Simulation summary

CaBiCrO5 in Pbca by r2SCAN+U -> ΔEf -2.17 eV atom⁻¹
InB2NAs2 in P3m1, trigonal by OFR2 -> DOS within ~0.4 eV of EF 0.184 states/eV per atom
copper gallium telluride (103) on copper aluminum ditelluride (103), fit 2 by r2SCAN+rVV10 -> work of separation W_sep 1.37 J/m^2, closest atomic contact across the interface 2.56 angstrom, dipole-induced energy shift at the interface -0.31 eV
GaIn2Ti3 in Cmmm, orthorhombic by DFT-r2SCAN -> ⟨q_Bader⟩(Ti) 0.88 e, ⟨q_Bader⟩(In) -0.86 e, ⟨q_Bader⟩(Ga) -0.93 e
RhHf in P21/m, monoclinic by DFT-PBEsol -> DOS within ~0.4 eV of EF 0.617 states/eV per atom, highest Gamma-point phonon wavenumber of the calculated cell 199.9 1/cm
Pb3S2Se in I4/mmm, tetragonal, at a pressure of 1 GPa by DFT-r2SCAN (remark: without LO-TO splitting) -> ω_max(Γ) 189 1/cm
CaRb2Br4 in I4/mmm, tetragonal by r2SCAN+rVV10 -> compression modulus 18 GPa
ZnNb4C2Sb in P-6m2, hexagonal by DFT-r2SCAN -> dNN(Nb–C) 2.19 angstrom, dNN(Nb–Zn) 2.85 angstrom, dNN(Nb–Sb) 2.87 angstrom
AuRu2O3F6 in Cm by r2SCAN shifted to the HSE06 gap -> refractive index in the long-wavelength limit 2.53, high-frequency dielectric constant ε∞ 6.42, refractive index at 589 nm 3.39, optical birefringence (λ → ∞) 0.410, double refraction for 589 nm light 0.979, direct optical absorption onset E_onset at 1 μm⁻¹ 2.12 eV
GdBr2Cl in C2/m, monoclinic by r2SCAN+rVV10 -> hull distance 44 meV atom⁻¹, cohesive energy Ec 4.41 eV atom⁻¹, calculated density 4.27 g/cm^3
PdRh3Y4 in P4/mmm, tetragonal, neutral vacant Rh site (site 1 of 3), supercell of 32 atoms by DFT-PBEsol -> DOS within ~0.4 eV of EF 0.511 states/eV per atom
WFe2B in Cmcm by DFT-r2SCAN -> absolute local spin moment on Fe including SOC 2.03 Bohr magnetons
rock salt niobium(IV) carbide by DFT-r2SCAN -> shear modulus G 215 GPa, Young modulus 524 GPa, Poisson's ratio 0.22, calculated density 7.74 g/cm^3, hydrostatic bulk modulus 313 GPa, A^U 0.21; vs experiment: shear modulus 198 GPa (room-temperature experiment of Brown et al. 1966), Young's modulus 580 GPa, Poisson's ratio 0.22 (cubic, 293 K), density 7.85 g/cm³ (face-centred cubic), bulk modulus 296 GPa
Co3GdB2 in P6/mmm, hexagonal by DFT-r2SCAN -> real part of the dielectric function at 633 nm 0.06, Im(ε) at 633 nm 21
C6H12N2O6P2Zn2(001) surface in P21/c, monoclinic, Zn termination above O, from the bulk band edges by DFT-HSE06 -> surface IP 8.17 eV
CuRb2CsCl5 in Ibam, orthorhombic by r2SCAN+rVV10 -> hull distance 11 meV atom⁻¹, cohesive energy Ec 3.29 eV atom⁻¹, calculated density 3.31 g/cm^3
β-Ga2O3 in C2/m, Al on Ga's site next to Ti on Ga's site by DFT-r2SCAN -> (0/+) defect level above the top of the valence band 2.97 eV
indium monoselenide (0001) (P63/mmc)/Ba2ZrO4(001) junction by r2SCAN+rVV10 with HSE06 band edges -> VBM of InSe relative to Ba2ZrO4 -0.26 eV, CBM of InSe relative to Ba2ZrO4 -3.75 eV
Ru4NiY5 in P4/mmm, tetragonal by DFT-r2SCAN -> ⟨q_Bader⟩(Y) 1.50 e, ⟨q_Bader⟩(Ni) -1.29 e, ⟨q_Bader⟩(Ru) -1.55 e
strontium bismuth tantalum oxide in Cmc21, orthorhombic by r2SCAN+rVV10 and r2SCAN -> largest longitudinal piezoelectric stress constant 0.87 C m⁻², longitudinal piezoelectric d constant maximised over direction 19.2 pC/N, maximum shear piezoelectric response d_shear 46.9 pC/N, hydrostatic piezoelectric strain coefficient (magnitude) 4.5 pC/N, maximum longitudinal piezoelectric voltage coefficient g33* 66.7 mV m/N, largest squared electromechanical coupling coefficient for thickness vibration 3.2 %
HfFeTe in F-43m, cubic by DFT-r2SCAN -> shear modulus G 87 GPa, Young modulus 219 GPa
bismuth triselenide(40-1) surface in C2/m, monoclinic, Se termination above Bi, Se, Bi and Se, from the bulk band edges by DFT-HSE06 -> surface IP 5.34 eV
SnCsSb in R3m, rhombohedral by PET-OMat-S+D3(BJ) (machine-learned potential) -> volume 41.0 Å³ per atom
Cs2TiSe3 in Cmcm, on the lattice of Cs2ZrSe3 by TASK -> calculated energy band gap 1.92 eV
K2MoB2O6 in P-1, triclinic by DFT-HSE06 -> calculated Eg (direct) 1.88 eV
Ba2GeN in Pnma, orthorhombic by r2SCAN+rVV10 -> dNN(Ge–N) 1.88 angstrom, dNN(Ba–N) 2.68 angstrom
aragonite-type strontium carbonate, valence-band holes by HSE06 with spin–orbit coupling -> Seebeck coefficient α for a doping density of 1e+18/cm³ at 900 K 805 uV/K, Seebeck coefficient α for a doping density of 1e+19/cm³ at 900 K 607 uV/K, Seebeck coefficient α for a doping density of 1e+20/cm³ at 900 K 408 uV/K, Seebeck coefficient α for a doping density of 1e+21/cm³ at 900 K 211 uV/K
NaSb0.5Ta0.5O3/LaSc0.5Al0.5O3 heterostructure, (001) orientation, at the in-plane lattice constant of LaSc0.5Al0.5O3 by a dielectric-dependent hybrid with spin–orbit coupling (remark: this method failed a lab check: barrier for electrons) -> CBM of LaSc0.5Al0.5O3 relative to NaSb0.5Ta0.5O3 1.715 eV
C6H8N2O4 in P21/c by r2SCAN+rVV10 shifted to the HSE06 gap -> refractive index in the long-wavelength limit 1.91, high-frequency dielectric constant ε∞ 3.67, refractive index at 589 nm 2.16, optical birefringence (λ → ∞) 0.497, double refraction for 589 nm light 0.901, Vd 3.0
Tl2SBr2Cl4 in I4/mmm by PET-OMAD-S (machine-learned potential) -> elastic Debye temperature θD 151.9 K
SrAs2O6 in P63/mcm, at 300 K by DFT-r2SCAN -> lattice thermal conductivity along the a axis 19 W/m·K, b-direction phonon thermal conductivity kph 19 W/m·K, c-axis phonon thermal conductivity kph 8.1 W/m·K
PuRb2Br4F2 in P-1, triclinic by r2SCAN+U -> calculated Eg (direct) 1.20 eV, calculated electronic band gap Eg with SOC included 1.24 eV